PuCoSbH (#156) / r2SCAN / total magnetic moment per atom 0.00 μ_B/atom
Y8SnSb5 (I-4) / r²SCAN+rVV10 / total magnetic moment per atom 0.34 μ_B/atom
MnSeTe, two-dimensional structure, bilayer, parallel stacking, Se over Mn / LDA / total magnetic moment per atom 0.94 μ_B/atom
CaSnCl4 (C2/m) / HSE06 / total magnetic moment per atom 0.00 μ_B/atom
Zr₃BiN (#221) / r2SCAN / total magnetic moment per atom 0.49 μ_B/atom
CsBaSrLaMg₈Al₈N₁₆ (#82) / r2SCAN / total magnetic moment per atom 0.00 μ_B/atom
DyPd₂Si₂ (#139) / r2SCAN (remark: 4f moments left out) / total magnetic moment per atom 0.00 μ_B/atom
Mg₃V₂O₅ (#12) / HSE06 / total magnetic moment per atom 0.00 μ_B/atom
Cs₂NaCuCl₆ (#225) / r²SCAN+rVV10 / total magnetic moment per atom 0.00 μ_B/atom
Na₃Ce₃CrO₈ (#166) / r²SCAN+U / total magnetic moment per atom 0.33 μ_B/atom
BaSr₃TiCoO₈ (#38) / PBEsol / total magnetic moment per atom 0.07 μ_B/atom
Sr2CrReO6 (Fm-3m) / r2SCAN / total magnetic moment per atom 0.10 μ_B/atom [lab value: Sr2CrReO6 (Fm-3m): saturation moment per atom = 0.129 μB (film, magnetometry)]
CuAs2O6 (P-1) / HSE06 / total magnetic moment per atom 0.11 μ_B/atom
NiZrF₆ (#225), (001) in-plane biaxial strain of -1.5% / AM05+U / total magnetic moment per atom 0.25 μ_B/atom
NbMnNi₂ (#139) / AM05 / total magnetic moment per atom 0.56 μ_B/atom
Ni2Pt (Pnma) / r2SCAN / total magnetic moment per atom 0.69 μ_B/atom
RbNaS (#129) / r²SCAN+rVV10 / total magnetic moment per atom 0.00 μ_B/atom
RbNb₃O₆(TeO₃)₂ (#57) / r²SCANh / total magnetic moment per atom 0.00 μ_B/atom
CuInTiTe₃ (#11) / r2SCAN / total magnetic moment per atom 0.00 μ_B/atom
Ba₂NiRuO₆ (#225) / r2SCAN / total magnetic moment per atom 0.40 μ_B/atom
LuCuO₃ (#161) / r²SCAN+U / total magnetic moment per atom 0.00 μ_B/atom
RhHg₂ (#123) / rev-vdW-DF2 / total magnetic moment per atom 0.00 μ_B/atom
β-cobalt tetraborate / r²SCAN+U / total magnetic moment per atom 0.00 μ_B/atom
ordered In₀.₇₅Al₀.₂₅P (#215) / r²SCAN+rVV10 / total magnetic moment per atom 0.00 μ_B/atom